DFT results

[GW (G₀W₀@r2SCAN)] Lu2CaO4 in Fd-3m: quasiparticle weight at valence top = 0.77, quasiparticle weight at conduction bottom = 0.85
[r2SCAN, against HSE06's band edges] Al7GaN8 in Cm, substitutional calcium impurity at the gallium site: defect's acceptor level, above the valence-band top = 1.43 eV, defect's deepest level, from the nearer band edge = 1.43 eV, peak of the defect's emission = 3.09 eV, defect's classical barrier to capture = 3.39 eV
[r2SCAN] zincblende beryllium selenide in F-43m: gap slope with pressure = -25.8 meV/GPa, computed gap slope with log volume = 2.05 eV, computed least direct gap slope with log volume = -7.91 eV, hydrostatic bulk modulus = 79.7 GPa [experiment: bulk modulus 92.2 GPa (zinc blende (B3), powder, 300 K)]
[a thermal average over PBEsol's bands (fitted to HSE06's, with spin-orbit coupling)] InZn2AgTe4 in I-42m: electrons' conductivity mass on HSE06's bands = 0.113 mₑ